DFT results

ScAlSe3 (Pm) was studied in DFT-r2SCAN, where its high-frequency dielectric constant ε_∞ equals 6.22.
Within DFT (LDA), a (001) slab of Mg2ZnO3 (film thickness ~9 Å, {110}-oriented with respect to the parent cubic axes, Ca in place of the outermost Mg) is found to have a CBM depth below vacuum of 1.67 eV.
Within PET-OMAD-S (machine-learned potential), tetragonal La2WO6 (I-42m) is found to have a lowest optical phonon frequency at Γ (imaginary shown as negative) of -96.44 cm^-1.
L10 PtZn (at 2.5 GPa) was studied in DFT-PBEsol, where its (V − V_0)/V_0 equals -1.191 %.
Within perturbation theory (r2SCAN), triclinic BaP8 (P-1) is found to have a high-frequency dielectric constant used as input to AMSET of 9.9.
Within DFT-r2SCAN, tetragonal Hf2Ni2Bi (P4/mbm) is found to have a density ρ of 13.00 g/cm^3, a formation energy ΔE_cp relative to the most competing phases of 67 meV per atom, a cohesive energy E_c of 5.23 eV atom⁻¹ and a density of states at the Fermi energy of 0.34 per eV per atom.
Within DFT (LDA), hexagonal Fe3Ge2 (P-6m2) is found to have a magnetic moment of 0.90 Bohr magnetons per atom. In experiments on Fe1.5Ge (alloy, Ni2In type, P63/mmc), the saturation moment per atom is 0.84 μB.
Within DFT-r2SCAN, Y2BiTh2O6 (I4/mmm) is found to have a magnetic moment of 0.00 Bohr magnetons per atom.
NiPd2Te2 (Ibam) was studied in DFT-r2SCAN, where its lowest principal plasma energy equals 3.46 eV and its second-largest principal plasma energy ħω_p as a fraction of the largest equals 0.88.
Within PET-OMAD-S (machine-learned potential), hexagonal KSnP (P6_3mc) is found to have an incompressibility of 30 GPa.
Within DFT-r2SCAN, LiHS (P4/nmm) is found to have a cell volume per atom of 17.1 A^3/atom. Experimentally, LiHS (Ama2) has a volume of 15.90 Å³/atom (diffraction).
MgAuSb (F-43m) was studied in DFT (LDA), where its cell volume per atom equals 21.8 A^3/atom.
Within DFT-r2SCAN, ScPt2Sn (P63/mmc) is found to have a density ρ of 12.33 g/cm^3, a cohesive energy E_c of 5.67 eV atom⁻¹ and a density of states at the Fermi energy of 0.40 per eV per atom.
Within DFT-PBE, Pd4S5F3 (Imm2) (at 9 GPa) is found to have a cell volume per atom of 15.7 A^3/atom.
Within rev-vdW-DF2, an isolated sheet of hexagonal tungsten(IV) sulfide (WS2) (P6_3/mmc) (layer number N = 1) is found to have a cleaving energy of 0.41 J/m².
Within DFT-PBE, perovskite Ti3AlC is found to have a heat of formation of -0.62 eV atom⁻¹.
Within DFT-r2SCAN, Heusler Cu2ZrIn is found to have a density ρ of 8.49 g/cm^3, a cohesive energy E_c of 4.25 eV atom⁻¹ and a density of states at the Fermi energy of 0.32 per eV per atom.
CsCl-type potassium bromide was studied in r2SCAN+rVV10, where its density ρ equals 3.25 g/cm^3, its formation energy ΔE_cp relative to the most competing phases equals 33 meV per atom and its cohesive energy E_c equals 3.15 eV atom⁻¹. In the lab, KBr (Fm-3m) shows a density of 2.76 g/cm³ (single crystal, 300 K) and a cohesive energy of 3.05 eV per atom.
Within DFT-PBE, cubic VCoSi (F-43m) (under uniaxial strain of +3% in the [001] direction) is found to have a lowest optical phonon frequency at Γ (imaginary shown as negative) of 270.6 cm^-1.
L10 AuCu (P4/mmm) was studied in RPBE, where its average DOS within approximately ±0.2 eV of the Fermi level equals 0.265 states/eV per atom and its average electron speed at the Fermi level equals 13.25 10⁵ m/s.
Within r2SCAN+rVV10, spinel CdSc2Se4 is found to have a density ρ of 4.86 g/cm^3, a formation energy ΔE_cp relative to the most competing phases of -3 meV per atom and a cohesive energy E_c of 4.56 eV atom⁻¹.
Within DFT-HSE06, orthorhombic Ba2TiS4 (Pnma) is found to have a calculated minimum direct band gap of 2.96 eV.
The (112) facet of scheelite-type hafnium(IV) silicate (I4_1/a) was studied in r2SCAN+rVV10, where its γ_surf equals 1.79 J/m².
Within DFT-r2SCAN, hexagonal Mg2Rh3Ge (P6_3/mmc) is found to have a density ρ of 7.59 g/cm^3, a formation energy ΔE_cp relative to the most competing phases of 163 meV per atom, a cohesive energy E_c of 4.43 eV atom⁻¹ and a density of states at the Fermi energy of 0.65 per eV per atom.